r2SCAN meta-GGA gives CCr$_2$ (Pnma) a highest spin moment in any atom-centred sphere of 1.31 μB and an energy difference E$_{non}$-AM − E$_{AM}$ between the most stable non-altermagnetic and altermagnetic orders of -53 meV per magnetic atom. HSE06 hybrid DFT predicts that wurtzite TeZn (P6$_3$mc) (+1.12% [0001]/[1$\bar{1}$00] shear strain) has a calculated band gap E$_g$ of 2.26 eV. In the lab, TeZn (P63mc) shows a band gap of 2.3 eV (nanostructure, micro-photoluminescence of single nanowires at room temperature). SCAN gives F$_6$MgSn (Fm$\bar{3}$m) a calculated band gap E$_g$ of 5.99 eV. r2SCAN meta-GGA gives Cl$_7$TlYbZn (P$\bar{1}$) an energy relative to competing phases of 12 meV atom⁻¹ and an E$_{coh}$ per atom of 3.11 eV per atom. r²SCAN + SOC predicts that Fe3Rh4Ge (P4/mmm) has a magnetocrystalline anisotropy K of -1.21 MJ/m³, a magnetic anisotropy energy (MAE) of -0.27 meV per magnetic atom and a total spin magnetisation (μ₀M_spin) of 0.42 T. r2SCAN meta-GGA gives ScCoIrB2 (I-4m2) a L* value of 77, a CIELAB a* of -2, a CIELAB b* of 3 and a CIE 1976 a,b chroma of 4. r²SCAN, Reuss's bound at 300 K gives B$_2$Fe (P6/mmm) a B$_R$ (300 K, r2SCAN) of 192.1 GPa. r2SCAN meta-GGA gives CaCd$_2$F$_9$Rb$_3$ (P$\bar{3}$m1) an average QTAIM atomic volume of Rb of 25.8 Å3, an average QTAIM atomic volume of Ca of 11.2 Å3, an average QTAIM atomic volume of Cd of 13.7 Å3 and an average QTAIM atomic volume of F of 16.0 Å3. r²SCAN and HSE06 gives Ag$_2$O$_7$V$_2$ (C2/m) an ω$_{LO}$,max of 989 1/cm. r2SCAN meta-GGA predicts that rhombohedral FHoO has a vibrational free energy at 50 K of 55 meV atom⁻¹, a vibrational free energy at 100 K of 53 meV atom⁻¹, a vibrational free energy at 200 K of 42 meV atom⁻¹, a vibrational free energy at 298 K of 23 meV atom⁻¹, a vibrational free energy at 600 K of -75 meV atom⁻¹ and a vibrational free energy at 1000 K of -261 meV atom⁻¹. DFT (PBEsol) gives Ag$_2$Al$_3$Cu (P3m1) a lowest ω$_{opt}$(Γ) (< 0 if imaginary) of 58.33 1/cm, an ab-plane electron-phonon resistivity at 300 K of 7.320 uOhm cm, a c-axis electron-phonon resistivity at 300 K of 7.854 uOhm cm, an electron-phonon coupling strength λ of 0.322 and an electronic mean free path at T = 300 K of 15.92 nm. r²SCAN+U gives CoCr$_3$O$_{24}$P$_6$ (P1) an ω$_p$ of 0.42 eV, a root mean square (RMS) electron velocity on the Fermi surface of 0.64 ×10⁵ m/s, a ρλ of 198 ×10⁻¹⁶ Ω m², a minimum plasma energy ħω_p of 0.28 eV, a max. plasma freq. of 0.55 eV and a ρλ product along the best axis of 124 ×10⁻¹⁶ Ω m². r2SCAN meta-GGA predicts that BKO$_4$Si (P31c) has a distance to the convex hull of 25 meV atom⁻¹, an E$_{coh}$ per atom of 6.01 eV per atom and a mass density of 2.89 g/cc. r2SCAN meta-GGA gives Co$_4$CuGaS$_8$ (F$\bar{4}$3m) a heat of formation of -0.60 eV per atom. r2SCAN meta-GGA gives AsLuO$_3$ (R3m) (remark: doubtful) a m$_h$* (harmonic average over directions) of 2.590 m0. r2SCAN meta-GGA predicts that CaFe$_6$Ge$_6$ (P6/mmm) has a calculated band gap E$_g$ of 0.00 eV. r2SCAN meta-GGA gives La3SbN2 (Pmmn) a first moment of the normalized lanthanum partial phonon density of states of 114 1/cm, a first moment of the normalized antimony partial phonon density of states of 90 1/cm and a first moment of the normalized nitrogen partial phonon density of states of 361 1/cm. r²SCAN+rVV10 predicts that a-Ti$_{0.3}$Nb$_{0.26}$Ta$_{0.24}$Hf$_{0.2}$O$_{2.25}$ (remark: a learned potential made the glass) has a site-averaged Hf Born charge of 5.48 e, a site-averaged Nb Born charge of 6.15 e, a site-averaged O Born charge of -2.54 e, a site-averaged Ta Born charge of 6.36 e and a site-averaged Ti Born charge of 4.99 e. DFT (PBEsol) predicts that the (110) surface plane of AsHSr (P2$_1$/m) (6.3 Å thick film) has a γ$_{surf}$ of 0.37 J/m^2. r2SCAN meta-GGA predicts that AgAu2Bi (P4/mmm) has an electronic density of states N(E$_F$) with SO coupling of 0.38 per eV per atom. r2SCAN meta-GGA predicts that Cd$_2$CuGaS$_4$ (I$\bar{4}$2m) has a heat of formation of -0.74 eV per atom. r2SCAN meta-GGA predicts that La$_3$N$_{12}$ReSrW$_3$ (R3) has a volume of 13.0 Å^3/atom. r²SCAN+U gives FeKO$_3$Rb (P$\bar{1}$) a distance to the convex hull of 17 meV atom⁻¹ and a mass density of 3.89 g/cc. r²SCAN+U gives cubic NiO a mean Ni on-site force constant of 206 N/m and a mean O on-site force constant of 173 N/m. r2SCAN meta-GGA gives Ni4AuAl5 (P4/mmm) an unscreened Drude plasma energy of 6.66 eV, a minimum unscreened plasma energy over polarizations of 5.88 eV, a lowest plasmon frequency of 17.59 eV, a −ε′/ε″ (633 nm) of 0.01, an absorptance averaged over the solar spectrum in the opaque limit of 36 % and a visible light transmittance of a 10 nm film of 28 %. r2SCAN meta-GGA gives CuFe2S4 (R3m) a hole effective mass m$_h$* in the (001) plane of 1.1 m0 and a hole effective mass along c of 3.5 m0. HSE06 hybrid DFT predicts that electrons trapped by the film itself in a-Hf–O (33.3 at.% Hf and 66.7 at.% O) (site average) (remark: this method missed its lab check; a learned potential made the glass) has a vertical defect level above E$_v$, charge state -1 to 0 of 3.76 eV, a vertical trap depth below the conduction band edge for q = -1 → 0 of 1.89 eV, a vertical defect level above E$_v$, charge state -2 to -1 of 3.82 eV and a vertical trap depth below the conduction band edge for q = -2 → -1 of 1.83 eV. HSE06 + SOC gives electrons in TiPdGe (Pnma) a Seebeck coefficient at 600 K and a carrier concentration of 1e+18 cm⁻³ of 11 μV/K, a Seebeck coefficient at 600 K and a carrier concentration of 1e+19 cm⁻³ of 9 μV/K, a Seebeck coefficient at 600 K and a carrier concentration of 1e+20 cm⁻³ of -16 μV/K and a Seebeck coefficient at 600 K and a carrier concentration of 1e+21 cm⁻³ of -53 μV/K. r²SCAN + SOC gives electrons in Ba$_2$S$_6$ScTa (P2$_1$/c) (remark: The undoped crystal's own electrons and holes change the coefficient by 10 μV/K or more up to 10¹⁸ per cm³ at 900 K, and the second set's often at heavier doping and lower temperature too. Those values hang on the gap, and on giving electrons and holes the same relaxation time. r2SCAN usually makes a gap too narrow. HSE06 gives these bands a gap of 1.47 eV) a Seebeck coefficient at 900 K and a carrier concentration of 1e+18 cm⁻³ of -594 μV/K, a Seebeck coefficient at 900 K and a carrier concentration of 1e+19 cm⁻³ of -497 μV/K, a Seebeck coefficient at 900 K and a carrier concentration of 1e+20 cm⁻³ of -302 μV/K and a Seebeck coefficient at 900 K and a carrier concentration of 1e+21 cm⁻³ of -114 μV/K. r2SCAN meta-GGA predicts that C$_4$CoY$_3$ (P$\bar{1}$) has an ε″ (interband, 3 eV) of 8.6 and an ε″ (interband, 5 eV) of 4.9. r2SCAN meta-GGA gives Sr2ZrBiO6 (P21/c) (+1.5% uniaxial strain along [010]) an a-axis lattice constant of 5.843 angstrom, a b-axis length of 6.090 angstrom, a lattice parameter c of 10.19 angstrom, a mass density of 6.389 g/cc, an avg. NN distance r$_{NN}$ of 2.197 angstrom and a shortest Sr–neighbor distance in the first coordination shell of 2.507 angstrom. r²SCAN+U gives YMnF5 (yttrium manganese fluoride) (C2/c) a distance to the convex hull of 70 meV atom⁻¹ and a mass density of 3.65 g/cc.